Calculated properties

In the lab, K2TiSi3O9 (R3) shows a volume of 14.32 Å³/atom (diffraction). With r2SCAN, we obtain for K2TiSi3O9 [R3] a volume of 14.4 Å3/atom.
With r2SCAN+rVV10, we obtain for Rb2Ag2NpS4 [C2/m] a volume of 25.1 Å3/atom.
With r2SCAN, we obtain for Hf2Nb2Zn [I4/mmm] a volume of 18.7 Å3/atom.
Calculations on ZrSn2O6 [P-31m] with r2SCAN yield a volume of 12.2 Å3/atom.
When SnTe (Fm-3m) is measured, the volume is 31.11 Å³/atom (diffraction). With r2SCAN+rVV10, we obtain for α-tin telluride a volume of 31.9 Å3/atom.
With HSE06, we obtain for ZrCu2Ga [Fm-3m] (-2.25% [111] uniaxial strain) a volume of 14.8 Å3/atom.
Experimentally, SbCl5 (P63/mmc) has a volume of 31.50 Å³/atom (diffraction). Calculations on SbCl5 [P63/mmc] with r2SCAN+rVV10 yield a volume of 30.6 Å3/atom.
Calculations on Ga9O8 [C2/m] with r2SCAN yield a volume of 12.7 Å3/atom.
Calculations on Ca4AsTe2Cl [I4/mmm] with PBEsol yield a volume of 28.8 Å3/atom.
Experimentally, Ga(NO2)(NO3)4 (C2) has a volume of 12.78 Å³/atom (173 K, diffraction). With r2SCAN+rVV10, we obtain for Ga(NO2)(NO3)4 [I-4] a volume of 12.0 Å3/atom.
With r2SCAN, we obtain for TiIrBe2 [Fm-3m] a volume of 11.3 Å3/atom.
Calculations on Na2Hf3N4 [R-3m] with PBEsol yield a volume of 14.0 Å3/atom.
With r2SCAN+rVV10, we obtain for K2Ni(C4O2S2)2·2H2O [P21/c] a volume of 14.4 Å3/atom.
With r2SCAN, we obtain for LiCaNi2Ge2 [Pmn21] a volume of 16.0 Å3/atom.
Calculations on Zr4C2TeSe [P-6m2] with r2SCAN yield a volume of 17.4 Å3/atom.
With HSE06, we obtain for LaCuTe [P-6m2] a volume of 24.5 Å3/atom.
Calculations on PtIn6 [P4/mmm] with r2SCAN yield a volume of 24.5 Å3/atom.
With r2SCAN, we obtain for Mg4SnN4 [P-1] a volume of 12.6 Å3/atom.
Calculations on InGaB4N6 [Cm] with r2SCAN yield a volume of 9.8 Å3/atom.
Calculations on AgCuI2 [I-42d] with r2SCAN+rVV10 yield a volume of 30.4 Å3/atom.
Measurements on SbO2 (C2/c) find a volume of 12.66 Å³/atom (diffraction). With r2SCANh, we obtain for beta-antimony tetroxide [C2/c] a volume of 12.8 Å3/atom.
Calculations on InGa2As3 [I-4m2] with r2SCAN+rVV10 yield a volume of 24.3 Å3/atom.
Calculations on Nb4GaC2As [P-6m2] with r2SCAN yield a volume of 14.4 Å3/atom.
Calculations on As5P3 [P3m1] with LDA (remark: doubtful: it relaxed to a cell whose proportions differ from the given one's by over 8%) yield a volume of 20.8 Å3/atom.